{"compound": "cubic Sc₃LiSb₄", "space_group": "Pm3̄m", "method": "r2SCAN", "cell volume per atom [Å³/atom]": 25.2}
{"compound": "3R-NbSe₂", "method": "vdW-DF2", "cell volume per atom [Å³/atom]": 25.1, "measured": "volume = 21.62 Å³/atom (diffraction)"}
{"compound": "trigonal ordered MgS₀.₅Te₀.₅", "space_group": "P3m1", "method": "PET-OMAD-S (machine-learned potential)", "cell volume per atom [Å³/atom]": 27.5}
{"compound": "rhombohedral SnCu₂Ca", "space_group": "R3̄m", "method": "r2SCAN+rVV10", "cell volume per atom [Å³/atom]": 20.3}
{"compound": "orthorhombic In₂CuCa", "space_group": "Cmcm", "method": "HISS", "cell volume per atom [Å³/atom]": 22.4, "measured": "volume = 22.09 Å³/atom (diffraction)"}
{"compound": "Cs2GeOSeS", "space_group": "C2/m", "method": "r2SCAN+rVV10", "cell volume per atom [Å³/atom]": 32.1}
{"compound": "chalcopyrite AgAlSe2", "space_group": "I-42d", "system": "+1% biaxial strain in the (001) plane", "method": "SevenNet-l3i5 (machine-learned potential)", "cell volume per atom [Å³/atom]": 25.5, "measured": "unstrained AgAlSe2 (I-42d): volume = 23.83 Å³/atom (diffraction)"}
{"compound": "K2HgSe2", "space_group": "I4/mmm", "method": "LDA", "cell volume per atom [Å³/atom]": 34.3}
{"compound": "orthorhombic HgSmCsTe₃", "space_group": "Cmcm", "method": "r2SCAN+rVV10", "cell volume per atom [Å³/atom]": 37.3}
{"compound": "Rb2KBa2W2O8(AsO4)", "space_group": "P-1", "method": "r2SCAN0", "cell volume per atom [Å³/atom]": 20.5}
{"compound": "rhombohedral SnZr₂N", "space_group": "R3m", "method": "HSE06", "cell volume per atom [Å³/atom]": 17.1}
{"compound": "Li4(OH)3Cl", "space_group": "P21/m", "method": "r2SCAN", "cell volume per atom [Å³/atom]": 11.0}
{"compound": "AlB2-type HfB₂", "space_group": "P6/mmm", "system": "+1.5% biaxial strain in the (10-10) plane", "method": "r2SCAN+D3(BJ)+SOC", "cell volume per atom [Å³/atom]": 10.0, "measured": "unstrained HfB2 (P6/mmm): volume = 9.90 Å³/atom (diffraction)"}
{"compound": "monoclinic AuK₂Rb₂Br₂Cl", "space_group": "P2/m", "system": "+1.2% biaxial strain in the (001) plane", "method": "r2SCAN", "cell volume per atom [Å³/atom]": 38.2}
{"compound": "potassium dawsonite (KAl(CO₃)(OH)₂)", "method": "r2SCAN", "cell volume per atom [Å³/atom]": 10.6}
{"compound": "tetragonal Ni₃Rh₂Fe₃Mn₂", "space_group": "P4/mmm", "method": "PET-OMat-S (machine-learned potential)", "cell volume per atom [Å³/atom]": 12.0}
{"compound": "sulvanite NbCu₃Se₄", "method": "revPBE", "cell volume per atom [Å³/atom]": 24.4}
{"compound": "cubic NiHg", "space_group": "Pm3̄m", "method": "WC", "cell volume per atom [Å³/atom]": 14.6, "measured": "NiHg (P4/mmm): volume = 13.99 Å³/atom (diffraction)"}
{"compound": "tetragonal HgSiSb₂", "space_group": "I4̄2d", "method": "HSE06+D3", "cell volume per atom [Å³/atom]": 28.6}
{"compound": "Fe3Co3Si2", "space_group": "R3m", "method": "r2SCAN", "cell volume per atom [Å³/atom]": 10.8}
{"compound": "orthorhombic Br", "space_group": "Cmce", "system": "at 4 GPa", "method": "SevenNet-0+D3(BJ) (machine-learned potential)", "remark": "doubtful: it relaxed to a cell whose proportions differ from the given one's by over 8%", "cell volume per atom [Å³/atom]": 26.3, "measured": "Br (Cmce) at ambient pressure: volume = 32.57 Å³/atom (123 K, diffraction)"}
{"compound": "rhombohedral ordered GaAs₀.₅Sb₀.₅", "space_group": "R3m", "method": "PBEsol", "cell volume per atom [Å³/atom]": 25.6}
{"compound": "cubic Ca₄LiB₃N₆", "space_group": "Im3̄m", "method": "HSE06", "cell volume per atom [Å³/atom]": 12.7, "measured": "volume = 12.86 Å³/atom (diffraction)"}
{"compound": "orthorhombic GaNb", "space_group": "Cmcm", "method": "HSE06", "cell volume per atom [Å³/atom]": 16.4}
{"compound": "Rb2YSbTe4", "space_group": "P2/m", "method": "r2SCAN", "cell volume per atom [Å³/atom]": 37.8}
{"compound": "rhombohedral IrCdF₆", "space_group": "R3̄", "method": "r2SCAN", "cell volume per atom [Å³/atom]": 14.0}
{"compound": "Ta3Mo3B4", "space_group": "Amm2", "method": "r2SCAN", "cell volume per atom [Å³/atom]": 11.9}
{"compound": "InSb", "method": "PBEsol", "cell volume per atom [Å³/atom]": 34.7, "measured": "volume = 34.12 Å³/atom (diffraction)"}
{"compound": "tetragonal GaZr₂Sb₃", "space_group": "P4̄m2", "method": "r2SCAN", "cell volume per atom [Å³/atom]": 22.6}
{"compound": "orthorhombic Ni₂Cu₂RhTa", "space_group": "Imm2", "method": "MACE-MPA-0 (machine-learned potential)", "cell volume per atom [Å³/atom]": 12.6}
{"compound": "monoclinic Ti₂TaS₂Se₄", "space_group": "Cm", "system": "-1.5% biaxial strain in the (001) plane", "method": "rVV10", "cell volume per atom [Å³/atom]": 21.3}
{"compound": "CsBiP2S6", "space_group": "P21", "method": "r2SCAN+rVV10", "cell volume per atom [Å³/atom]": 26.3}